Simulation summary

r2SCAN+rVV10 gives F-43m CdSe(110) on C2/c Bi2Ti4O11(201) an interfacial work of separation of 0.230 J m-2, a minimum interfacial distance of 1.79 Å and an interface dipole Δ of -0.387 eV.
r2SCAN gives Ca4CuAl3 (Pmm2, orthorhombic) a wavelength at the reflectance minimum of 530 nm and a dip reflectivity R_dip of 55 %.
r2SCAN+U predicts that Sr2CeCrO6 (P2_1/c, monoclinic) has a magnetic moment at the Cr site of 1.69 Bohr magnetons.
r2SCAN gives ordered ZnSe0.8Te0.2 (C2/m, monoclinic) a mean atomic volume of 20.1 Å3/atom.
r2SCAN+D4 predicts that α-GeSe has a calculated smallest direct band-gap energy E_g,dir of 1.08 eV. In the lab, it shows a smallest direct gap of 1.21 eV (orthorhombic layered, 300 K, photoreflectance).
r2SCAN predicts that InSiO3 (P-31m) has a mean atomic volume of 13.5 Å3/atom.
r2SCAN with HSE06 band edges gives the point defect V(N) in BeAl2SiN4 (I-42m, tetragonal) (in the growth that favours it most) a ΔH_f (E_F = E_VBM + E_g/2) of 1.35 eV.
HSE06 predicts that GaAs(110) deposited on Ga2AsP(100) [zincblende (110)], coincidence cell 3 (remark: this method missed its lab check) has a valence band offset ΔE_v (positive if lower in Ga2AsP) of 0.16 eV and a conduction band offset ΔE_c (positive if lower in Ga2AsP) of -0.27 eV.
r2SCAN gives Lu4Mg3O9(01-15) (R32, rhombohedral) a surface energy of 1.20 J m-2.
GFN1-xTB (tight binding) predicts that InGaP2 (P3m1) (-1.5% biaxial strain in the (0001) plane) has an E_strain of 4.945 meV atom⁻¹ and a half-trace of the in-plane stress tensor (compression negative) of -2.215 GPa.
r2SCAN+rVV10 predicts that EuAuSb (P63/mmc) has a Eu 5d electron count per atom (filled states) of 1.6, a Eu 4f electron count per atom (filled states) of 6.9, a normalized first moment of the occupied Eu 4f projected density of states about E_F of -0.41 eV, an Au 5d electron count per atom (filled states) of 9.6, a normalized first moment of the occupied Au 5d projected density of states about E_F of -5.37 eV and a Sb 5s electron count per atom (filled states) of 1.5.
r2SCAN+rVV10 shifted to the HSE06 gap predicts that orthorhombic I has a calculated E_onset − E_g of 0.44 eV, a direct absorption edge (α = 10 μm⁻¹) of 2.16 eV, a linear absorption coefficient (direct transitions, 589 nm) of 0.80 per μm and an ideal PCE at 0.5 μm absorber thickness (direct transitions only) of 15.6 %.
r2SCAN + SOC gives electrons as charge carriers in InGaSnF6 (P3m1, trigonal) a Seebeck coefficient α for a doping density of 1e+18/cm³ at 600 K of -572 uV/K, a Seebeck coefficient α for a doping density of 1e+19/cm³ at 600 K of -376 uV/K, a Seebeck coefficient α for a doping density of 1e+20/cm³ at 600 K of -199 uV/K and a Seebeck coefficient α for a doping density of 1e+21/cm³ at 600 K of -86 uV/K.
r2SCAN+rVV10 gives Rb3CeBi2S6 (C2/m, monoclinic) a magnetic moment at the Ce site of 1.00 Bohr magnetons.
r2SCAN predicts that Hf3Al (P63/mmc) has a bulk modulus K of 113 GPa.
r2SCAN+rVV10 predicts that C28H40NiO2P2 (P-1) has a 11 component of the elastic stiffness tensor in Voigt notation of 14.3 GPa, a 12 component of the elastic stiffness tensor in Voigt notation of 5.5 GPa, a 13 component of the elastic stiffness tensor in Voigt notation of 9.3 GPa, a 22 component of the elastic stiffness tensor in Voigt notation of 19.1 GPa, a 23 component of the elastic stiffness tensor in Voigt notation of 6.2 GPa and a 33 component of the elastic stiffness tensor in Voigt notation of 14.6 GPa.